{"formula": "NiCu₂Al", "sg": "F4̄3m, no. 216", "xc": "MACE-MPA-0 (machine-learned potential)", "arithmetic mean of the Voigt and Reuss shear moduli [GPa]": 36.17, "VRH Young's modulus [GPa]": 100.1, "elastic tensor component C11 [GPa]": 146.5, "elastic tensor component C12 [GPa]": 142.4, "elastic tensor component C44 [GPa]": 110.8, "νH": 0.384}
{"formula": "FrH", "sg": "Pm-3m", "xc": "DFT-HSE06", "computed VBM–CBM gap [eV]": 3.26}
{"formula": "hcp Sc", "experiment": "volume = 24.97 Å³/atom (diffraction)", "xc": "PET-MAD-S 1.6 (machine-learned potential)", "average volume per atom [Å³ per atom]": 25.2}
{"formula": "Fe3O4", "sg": "C2/m", "xc": "DFT-HSE06", "computed VBM–CBM gap [eV]": 0.32}
{"formula": "ZrSSe", "sg": "P3m1, no. 156", "xc": "DFT-PBE", "remark": "doubtful: the gap is so narrow that the bands may be crossed or inverted", "computed minimum direct energy gap [eV]": 0.704}
{"formula": "zinc-blende CdS", "sg": "F4̄3m, no. 216", "case": "under uniaxial strain of +1.2% in the [111] direction", "experiment": "unstrained CdS (zincblende, F-43m): band gap = 2.4 eV (300 K, direct)", "xc": "GW (G0W0@PBE)", "computed minimum direct energy gap [eV]": 1.891}
{"formula": "elpasolite Cs₂NaYF₆", "sg": "Fm3̄m, no. 225", "xc": "DFT-PBE", "average volume per atom [Å³ per atom]": 19.5}
{"formula": "B₃P₂Sb", "sg": "Imm2, no. 44", "xc": "DFT-PBEsol", "average volume per atom [Å³ per atom]": 13.4}